We ran r2SCAN+rVV10 on orthorhombic Cs2ZrSnTe4 (cesium zirconium tin telluride) [No. 40] and found that its ΔEf is -0.9 eV/atom.
When cubic Co2OsSi (cobalt osmium silicide) [No. 216] is calculated with r²SCAN, the D_calc is 11.83 g/cc, the energy above the convex hull of competing phases is 128 meV per atom, the atomization energy per atom is 5.67 eV/atom and the DOS(EF) is 0.69 per eV per atom.
We ran PBE on AlB2-type HfB2 [P6/mmm] and found that its density of states within about 0.4 eV of the Fermi energy is 0.089 states/eV per atom.
We ran PET-OMat-S (machine-learned potential) on Cu3P [P63/mmc] and found that its cell volume per atom is 13 Å³ per atom. Measurements on Cu3P (P63cm) find a volume of 12.48 Å³/atom (diffraction).
When tetragonal Sc3InAl2Sb6 (scandium indium aluminum antimonide) [No. 99] is calculated with LDA, the density of states within about 0.4 eV of the Fermi energy is 0.438 states/eV per atom.
We ran r²SCAN on cubic HfIr3 intermetallic [No. 221] ((001) in-plane biaxial strain of -1.2%) and found that its frequency of the lowest Γ-point optical mode (negative values denote imaginary frequencies) is 133.8 1/cm.
We ran r2SCAN+rVV10 on tetragonal ZrMoO2(PO4)2 [No. 85] and found that its magnetization M is 0.0 μ_B/atom.
We ran PBEsol on a (11-20) slab of hexagonal HfVN2 (hafnium vanadium nitride) [No. 187] (slab thickness = 5.3 Å) and found that its average nearest-neighbor distance is 1.994 angstrom, its film thickness measured between the outermost atomic centers is 3.864 angstrom and its shortest interatomic distance is 1.923 angstrom.
When orthorhombic LiNb2O4Br3 [No. 35] is calculated with r2SCAN+rVV10, the ΔEf is -2.2 eV/atom.
When DyPd2Bi [Fm-3m] is calculated with r²SCAN, the ΔEf is -0.8 eV/atom.
When the Cl_{O} defect in ZnO (zinc oxide) (site fraction 1/18) is calculated with PBE, the unit-cell parameter a is 3.315 angstrom, the lattice parameter c is 5.377 angstrom, the average distance from the impurity site to the 4 nearest atoms is 2.428 angstrom and the volumetric strain based on volume per atom is 3.804 %.
When hexagonal WCrB4 (tungsten chromium boride) [No. 191] is calculated with r²SCAN, the maximum local moment m_max is 2.34 Bohr magnetons, the saturation magnetisation μ_0M_s is 0.00 T, the absolute spin polarisation at the Fermi level is 0.0 % and the magnetic energy difference ΔE = E_other − EFM (lowest-energy other order) is -33.3 meV per magnetic atom.
We ran r²SCAN on tetragonal Na2BaVO4F [No. 140] and found that its D_calc is 4.10 g/cc, its energy above the convex hull of competing phases is 17 meV per atom and its atomization energy per atom is 5.19 eV/atom.
We ran PBEsol on ε-Ti2N ([110] axis strained uniaxially by +2.4%) and found that its unit-cell parameter a is 4.951 angstrom, its lattice parameter c is 2.990 angstrom, its D_calc is 4.975 g/cc, its average nearest-neighbor distance is 2.057 angstrom, its shortest N nearest-neighbour distance is 2.046 angstrom and its maximum distance from N to its first-shell neighbors is 2.109 angstrom. As measured, unstrained Ti2N (P42/mnm) has a = 4.945, c = 3.034 Å (database) and a density of 4.91 g/cm³ (X-ray density).
When IrB [P-6m2] is calculated with r2SCAN, for the best-conducting or the mean polarisation, the lowest plasmon energy (best-conducting or mean polarization) is 13.04 eV.
We ran r2SCAN+U on Cr2TiO6 [P42/mnm] and found that its D_calc is 4.66 g/cc, its energy above the convex hull of competing phases is 51 meV per atom and its DOS(EF) is 0.19 per eV per atom.
When rhombohedral SrSO3 [No. 160] is calculated with r²SCAN, the ΔEf is -2.2 eV/atom. When SrSO3 (phase not stated) is measured, the formation enthalpy is -1177 kJ/mol (298 K).
We ran PET-OMAD-S (machine-learned potential) on tetragonal Ca2MoWO8 (calcium molybdenum tungsten oxide) [No. 82] and found that its arithmetic mean of the Voigt and Reuss shear moduli is 33.27 GPa, its E_VRH is 87.88 GPa, its max. Γ phonon freq. (computed cell) is 895.9 1/cm, its energy relative to the composition-weighted average of CaMoO4 and CaWO4 in their I41/a forms is -0.025 meV per atom, its Poisson's ratio (Hill) is 0.321 and its polycrystalline longitudinal sound velocity is 4.885 km/s.
We ran a learned potential, on slabs that it relaxed and DFT didn't on orthorhombic Gd2O2ClF [No. 38] and found that its area-weighted surface energy of the Wulff shape (MLIP-relaxed slabs, no DFT relaxation) is 0.80 J m-2, its fractional contribution of the dominant facet family to the Wulff surface area, using MLFF-relaxed rather than DFT-relaxed slabs is 38 %, its Wulff shape flatness (MLIP-relaxed slabs, no DFT relaxation) is 1.32, its elongation of the Wulff construction from slabs optimized with a machine learning interatomic potential but not with DFT is 1.07 and its sphericity of the equilibrium crystal shape from slabs relaxed with a machine-learning potential rather than DFT is 0.87.
When alpha-Ti [P63/mmc] (-3.6% biaxial strain in the (0001) plane, other dimensions held) is calculated with PBEsol (remark: doubtful), the average electron speed at the Fermi level is 2.636 10⁵ m/s.
When L12 Ni3Sn is calculated with LDA, the ΔEf is -0.2 eV/atom. When Ni3Sn (P63/mmc) is measured, the formation enthalpy is -97.3 kJ/mol (298 K).
When a sheet of InGaTe2 (two layers, turned 180°, Te over Te) is calculated with PBE+D3(BJ), the bilayer binding energy is 0.183 J m-2.
We ran r2SCAN+U on KTiF3 [R-3c] and found that its D_calc is 3.21 g/cc and its energy above the convex hull of competing phases is 39 meV per atom.
When delafossite LaCuO2 [R-3m] is calculated with LDA, the cell volume per atom is 17 Å³ per atom. Experimentally, it has a volume of 18.10 Å³/atom (diffraction).